DFT results

1. Pa7Te [Fm-3m]: r2SCAN states at the Fermi level per eV per atom of its element (Pa 6d) 0.34, states at the Fermi level per eV per atom of its element (Pa 5f) 1.22, states at the Fermi level per eV per atom of its element (Te 5s) 0.014, states at the Fermi level per eV per atom of its element (Te 5p) 0.073
2. zinc-blende indium monoarsenide [No. 216], Sb$_{In}$, optimal growth conditions for forming the defect: r2SCAN+rVV10 with HSE06 band edges (remark: further charges may be stable) formation energy with Fermi level in mid gap 0.67 eV
3. monoclinic La2 Ni1 O6 Rh1 [No. 14]: r2SCAN+U energy above hull 0.0 meV/atom, density 7.24 g/cm³
4. Rh7Bi4S4 [C2/m]: r2SCAN volume 19.2 Å³/atom
5. orthorhombic Ca3 Ni2 P3 [No. 63]: r2SCAN absorption of a small sphere in water (400 to 700 nm) 17 μm²/μm³, absorption of a small sphere in water (700 to 1350 nm) 6.2 μm²/μm³
6. amorphous Hf76Mg19La5 oxide: r2SCAN+rVV10 (remark: a learned potential made the glass) mean Born charge (Hf) 4.89 e, mean Born charge (La) 4.31 e, mean Born charge (Mg) 2.14 e, mean Born charge (O) -2.43 e
7. rhombohedral S3 Se3 Sn2 Ti1 [No. 146]: PET-OMat-S+D3(BJ) (machine-learned potential) formation energy -0.66 eV/atom
8. M-type holmium orthotantalate: r2SCAN shifted to the HSE06 gap refractive index at 589 nm (at 54° from a) 2.04, refractive index at 589 nm (along b) 2.04, refractive index at 589 nm (at 13° from c) 2.14
9. orthorhombic barium zinc oxysulfide [No. 29]: r2SCAN bulk modulus 45 GPa
10. tetragonal In3 La4 Rh1 [No. 123]: r2SCAN colour CIELAB (L*) 80, colour CIELAB (a*) -1, colour CIELAB (b*) 3, colour CIELAB (C*) 3
11. orthorhombic Ag2 Ca1 Se4 Sn1 [No. 74]: r2SCAN states at Fermi level with spin-orbit coupling 0.40 per eV per atom
12. monoclinic Au1 Pd1 Sn4 [No. 14]: r2SCAN states at the Fermi level 0.40 per eV per atom
13. monoclinic Hf1 K1 Na1 Te3 [No. 12]: r2SCAN+rVV10 quadrupole coupling size (Hf) 206 MHz, highest NQR line (Hf) 43.7 MHz
14. orthorhombic Te5 V1 [No. 63]: r2SCAN net magnetic moment 0.00 μB/atom
15. Cs2PdS2 [Immm]: HSE06 formation energy -1.00 eV/atom
16. Mn4GaC2As [P-6m2], (11-20) surface, 7.3 Å film: HSE06 (remark: doubtful) work function 4.35 eV
17. Sr3Ca5Mn7FeO24 [Cm]: r2SCAN+U magnetisation 0.19 T, spin polarisation at Fermi level 92 %
18. YVCu2Te4 [P2/m]: AM05 net magnetic moment 0.26 μB/atom
19. monoclinic F12 Ge5 [No. 14]: r2SCAN+rVV10 mean Bader charge (Ge) 1.80 e, mean Bader charge (F) -0.75 e
20. tetragonal La2 Pd9 Zr1 [No. 123]: r2SCAN highest phonon energy 25 meV
21. trigonal C$_6$H$_{10}$O$_3$ [No. 145]: r2SCAN+rVV10 volume 8.2 Å³/atom; vs experiment: volume 8.81 Å³/atom (180 K, diffraction)
22. trigonal S2 Se4 Sn2 W1 [No. 156], at 3 GPa: LDA volume 20.5 Å³/atom
23. LiHgBiF6 [P3]: HSE06+BSE binding energy of the lowest direct exciton 1.261 eV, energy of the lowest bright exciton 4.437 eV, refractive index at 589 nm with excitons 1.943
24. Ag3NbS2TeSe [Cm], +2% biaxial strain in the (001) plane, other dimensions held: r2SCAN energy relative to the unstrained cell 4.207 meV/atom, mean in-plane stress, positive in tension 1.091 GPa